First-principles data

orthorhombic NaH₂PO₄ (Fdd2), gap: HSE06
functional: the Bethe-Salpeter equation (on r2SCAN's bands)
Eb^BSE (lowest singlet exciton): 1.206 eV
energy of the first bright exciton relative to the lowest singlet exciton: 0.000 meV
first bright exciton's total oscillator strength: 0.49 per nm³
f_osc (first bright exciton, optimal polarization): 1.5 per nm³
ΔEST: 269.2 meV

rhombohedral PbGeTe₂ (R3m)
functional: DFT-HSE06
theoretical smallest direct band-gap energy Eg,dir: 1.14 eV

orthorhombic AcTe₃ (Cmcm)
functional: r2SCAN+rVV10, for the best-conducting or the mean polarisation
lowest plasmon energy (best-conducting or mean polarization): 14.72 eV

ZnSe (Fm-3m)
functional: PET-OMAD-S (machine-learned potential)
G_Hill: 37.02 GPa
Hill-averaged Young's modulus: 95.77 GPa
E − EWZ: 254.3 meV atom⁻¹
polycrystalline Poisson's ratio ν (Hill average): 0.294
aggregate compressional wave velocity VP: 4.399 km/s
polycrystalline shear wave velocity: 2.378 km/s
experiment: ZnSe (F-43m): shear modulus 28.5 GPa (polycrystal), longitudinal speed of sound 4.58 km/s, transverse speed of sound 2.46 km/s; ZnSe (zinc blende, F-43m): Poisson's ratio 0.28; ZnSe (zincblende, F-43m): Young's modulus 67 GPa

orthorhombic CaCu₄Al (Cmmm)
functional: DFT-r2SCAN
fraction of incident solar radiation absorbed by a flat surface: 23 %
−Re(ε)/Im(ε) at a wavelength of 555 nm: 1.46
reflectivity at 555 nm: 72 %
light transmittance τv of a layer of thickness 10 nm under daylight illumination: 46 %
absolute reflectance anisotropy between polarizations at 555 nm: 4 points
intermediate principal plasma energy normalized to the largest: 0.92

monoclinic Pb₂HoSbO₆ (P2₁/c)
functional: DFT-r2SCAN
remark: without LO-TO splitting
highest Γ-point phonon frequency: 745 cm-1

triclinic AcBC₂N₂ (P1̄)
functional: DFT-r2SCAN
calculated density: 5.12 g/cm³
decomposition energy (negative if stable): 368 meV atom⁻¹
cohesive energy per atom: 6.38 eV/atom

pyrite-type RuO₂
functional: DFT-r2SCAN
calculated density: 7.76 g/cm³
decomposition energy (negative if stable): 74 meV atom⁻¹
cohesive energy per atom: 5.11 eV/atom
N(EF): 0.41 per eV per atom
experiment: RuO2 (P42/mnm): cohesive energy 5.02 eV per atom (heats of formation); RuO2 (rutile, P42/mnm): density 6.97 g/cm³

monoclinic Bi₅O₇I
functional: HSE06+D3
theoretical band-gap energy: 3.79 eV
experiment: Bi5O7I (orthorhombic, Ibca): band gap 2.59 eV (powder, UV-Vis diffuse reflectance)

CaSnSe2 (R-3m)
functional: DFT-r2SCAN
calculated density: 4.85 g/cm³
decomposition energy (negative if stable): 70 meV atom⁻¹
cohesive energy per atom: 3.92 eV/atom

hexagonal CaAgBi (P6₃/mmc)
functional: r2SCAN+rVV10
magnetic moment per atom: 0.00 μ_B/atom

monoclinic NbWTe₄ (Cm), free-standing 2D crystal, 1 layer
functional: PBE+D3(BJ)
cleaving energy: 0.69 J/m2

orthorhombic PdClF (Pmn2₁), start: r²SCAN
functional: G0W0@r2SCAN
CBM exchange splitting ΔEex (G₀W₀/r²SCAN): 0.00 eV
valence band edge spin splitting (G0W0 on r2SCAN): 0.00 eV

rhombohedral CdCl₂ (R3̄m)
functional: HSE06@PBE
theoretical direct band gap: 4.962 eV
experiment: band gap 6.4 eV (single crystal, near-normal-incidence reflectance)

triclinic Lu₂SCl₄ (P1̄)
functional: DFT-PBE
calculated density: 4.48 g/cm³
decomposition energy (negative if stable): 86 meV atom⁻¹
cohesive energy per atom: 4.59 eV/atom

matlockite-type BaClF (P4/nmm)
functional: DFT-r2SCAN
ΔHf: -3.64 eV/atom

rhombohedral KBe₂(BO₃)F₂ (R32), gap: G0W0
functional: the Bethe-Salpeter equation (on r2SCAN's bands)
Eb^BSE (lowest singlet exciton): 1.422 eV
ΔEST: 751.9 meV

SiH (P-3m1), sheet, 1 layer
functional: r2SCAN+D3(BJ)
cleaving energy: 0.16 J/m2

tetragonal HfTaNb₂C₄ (I4̄m2)
functional: DFT-r2SCAN
lowest zone-center optical phonon frequency (negative if imaginary): 143.0 cm-1

tetragonal LaPtAgSn₂ (P4/nmm), (112) surface plane
functional: RPBE
remark: on (112), nearest to Ag and Pt
E_ads(dissociated CH₄, adjacent fragments, RPBE): 1.22 eV

RbK2OI (P4/mmm)
functional: DFT-r2SCAN
average volume per atom: 31.4 Å3/atom

rock salt RbH
functional: DFT-PBE
average volume per atom: 27.7 Å3/atom
experiment: volume 27.50 Å³/atom (diffraction)

tetragonal NiRhAl₂ (P4/mmm)
functional: DFT-PBEsol
product of resistivity and electron mean free path in the ab plane: 6.811 10⁻¹⁶ Ω m²
c-axis resistivity–mean free path product: 16.69 10⁻¹⁶ Ω m²

cubic Cs₂Sr₂(CO₃)₃ (I2₁3)
functional: DFT-r2SCAN
ΔHf: -2.24 eV/atom